DFT results

## Lu2C3N6 (R-3c), -0.8% uniaxial strain along [1-100]
RS-DDH results
calculated E_gap: 6.31 eV

## PuMnCsF6 (P312, No. 149)
HSE06 results
calculated E_gap: 3.72 eV

## Zn2HgCdS4 (C2, No. 5)
PBEsol+D3(BJ) results
calculated E_gap: 0.90 eV

## SnCuRuSc (F-43m, No. 216)
LDA results
calculated E_gap: 0.00 eV

## SnNa3K3Br8 (R-3m, No. 166)
HSE06 results
calculated E_gap: 3.83 eV

## Ag3BiO4 (Aem2)
HISS+SOC results
remark: doubtful
calculated E_gap: 0.64 eV

## ordered NiGa0.8Al0.2(101) (P4/mmm, No. 123), 8.5 Å film
HSE12s results
calculated E_gap: 0.00 eV

## Pb2MnReO6 (I4mm)
HSE06 results
calculated E_gap: 1.28 eV

## AlZn2Rh (Fm-3m, No. 225)
r2SCAN results
calculated E_gap: 0.00 eV

## Sn3PO4F3 (R3, No. 146)
PBEsol results
calculated E_gap: 3.73 eV
experiment: band gap = 4.31 eV (powder, 295 K, diffuse reflectance)

## Ru (Fm-3m, No. 225)
PBEsol results
calculated E_gap: 0.00 eV
experiment: Ru (P63/mmc): band gap = 0 eV (a metal, no gap)

## MoO3 (Cmcm, No. 63), +2% uniaxial strain along [100]
evGW@r2SCAN results
calculated E_gap: 0.98 eV
experiment: MoO3 (Pnma): band gap = 3.1 eV (n-type)

## GeNbO4 (I4_1/amd, No. 141)
HSE06 results
calculated E_gap: 1.90 eV

## BC8 Si, -3% biaxial strain in the (001) plane, other dimensions held
r2SCAN results
calculated E_gap: 0.00 eV
experiment: unstrained Si (Ia-3): band gap = 0.03 eV (far-infrared transmission)

## alpha-TaBiO4
HSE06+D3 results
calculated E_gap: 4.55 eV
experiment: TaBiO4 (phase not stated): band gap = 2.6 eV

## PdLa2Ge (Amm2, No. 38)
HSE06 results
calculated E_gap: 0.00 eV

## CdCa3Br8 (R-3m, No. 166)
HSE06 results
calculated E_gap: 4.28 eV

## NiSr2Ge (R3m, No. 160)
HSE06 results
calculated E_gap: 0.00 eV

## CdHfO3 (R-3)
HSE06 results
calculated E_gap: 4.59 eV

## Zr2S2SeTe (Cm, No. 8), at 1 GPa
LDA results
calculated E_gap: 0.00 eV

## SnP (C2/m)
HSE06 results
calculated E_gap: 0.80 eV

## Sc2TeS (R3m)
HSE06 results
calculated E_gap: 0.00 eV

## Bi2SeS2 (Pnma, No. 62)
HSE06 results
calculated E_gap: 1.89 eV

## RhCr (Pmma, No. 51)
HSE03 results
calculated E_gap: 0.00 eV

## Zn3CdSe2Te2 (R3m, No. 160)
HSE06 results
calculated E_gap: 0.90 eV

## Co3Ti2Ge (P6_3/mmc, No. 194)
r2SCAN results
calculated E_gap: 0.00 eV

## PmHCl2 (R3m)
HSE06 results
remark: 4f levels left out
calculated E_gap: 5.31 eV

## AlRbSi (P6_3/mmc, No. 194), on the lattice of KAlSi
rMGGAC results
calculated E_gap: 0.82 eV

## Ag2Cs4PAs (Amm2, No. 38), +1.6% biaxial strain in the (100) plane, other dimensions held
HSE06 results
calculated E_gap: 1.65 eV

## Ga5InS6 (Cm, No. 8)
r2SCAN results
calculated E_gap: 2.08 eV

## Rb2TeO4 (C2/m, No. 12)
HSE06 results
calculated E_gap: 4.60 eV

## MgGe2HgTe4 (P2/m), on the lattice of MgSn2HgTe4
HSE06 results
calculated E_gap: 0.00 eV